Calculated properties

CsZn2(BO3)F2 in P321 by r²SCAN+rVV10 → shear modulus 11 GPa, Young's modulus 29.6 GPa
NaCl-type CaS by DFT-r2SCAN → volume 23.2 Å³/atom [lab value: volume 23.03 Å³/atom (diffraction)]
cubic K$_2$CaMgF$_6$ in Fm$\bar{3}$m by DFT-PBEsol → mean electronic relative permittivity 2.097, long-wavelength refractive index (mean over directions) 1.448, birefringence (extraordinary less ordinary index) 0.000
orthorhombic K$_2$CoO$_3$ in Cmcm by DFT-HSE06 → band gap by HSE06 2.30 eV
rutile SnO$_2$, -1% (001) biaxial strain by DFT-PBE → hole mass (harmonic mean over directions) 1.468 m_e
Mg6ZnO7 in C2/m, -1% biaxial strain in the (100) plane by DFT-PBE → computed smallest direct gap 4.188 eV
orthorhombic WO$_2$ in Pbcn by DFT-r2SCAN → transmittance of daylight through a film 200 nm thick 1 %
tetragonal Tl$_2$HgSnSe$_4$ in I$\bar{4}$2m by r²SCAN+rVV10 → lowest optical vibration 25 cm⁻¹, highest vibration at Γ, with the longitudinal shift 248 cm⁻¹, frequency of Tl in step with its own copies 43 cm⁻¹